compound & method & volume of the conventional unit cell [Å³] \\
\hline
RbTeF5 (Pnma, 56 atoms per cell, diffraction) & experiment & 1009 \\
CsFe2S3 (Cmcm, 24 atoms per cell, powder X-ray diffraction) & experiment & 604.4 \\
AgMgF3 (cubic perovskite, Pm-3m, 5 atoms per cell) & experiment & 60.14 \\
K2SiO3 (P21/c, Z = 12, diffraction) & experiment & 1209 \\
SnSe (alpha-SnSe, GeS type, orthorhombic Pnma, Pnma, 8 atoms per cell, Pnma setting, powder x-ray diffraction) & experiment & 212.2 \\
YPd3 (Pm-3m, 4 atoms per cell, diffraction) & experiment & 67.57 \\
Sr3Rh2O7 (bilayered Ruddlesden-Popper, orthorhombic Bbcb, Ccce, 48 atoms per cell, 300 K, Bbcb setting, powder neutron diffraction) & experiment & 625.3 \\
PrFe4Cu3O12 (Im-3, Z = 2, 100 K, diffraction) & experiment & 404.4 \\
KNi2Se2 (I4/mmm, 10 atoms per cell, 300 K, diffraction) & experiment & 204.9 \\
NbS2 (2H, P63/mmc, 6 atoms per cell, diffraction) & experiment & 112.8 \\
LiCa10MgSb9 (P42/mnm, 84 atoms per cell, diffraction) & experiment & 2419 \\
LiYO2 (P21/c, 16 atoms per cell, diffraction) & experiment & 206 \\
SrLiGaN2 (C2/m, Z = 12, diffraction) & experiment & 779.8 \\
Cs2ZnN12 (Pca21, 60 atoms per cell, diffraction) & experiment & 1099 \\
KCa12Si4S2O26F (R-3m, hexagonal axes, 138 atoms per cell, diffraction) & experiment & 1849 \\
Li4RhH4 (tetragonal, I4/m, Z = 2, single crystal, single-crystal X-ray diffraction) & experiment & 165.2 \\